Formula & Space group & Functional & Result & expt. \\
\hline
B1 RbCl & - & PBE & ΔE_f -1.98 eV/atom & formation enthalpy = -430.5 kJ/mol (298 K, thermochemical table) \\
C32H34N4O6 & P-1 & r²SCAN+rVV10 & distance to the convex hull 197 meV atom⁻¹; atomisation energy per atom 4.95 eV/atom; density 1.41 g/cm3 & - \\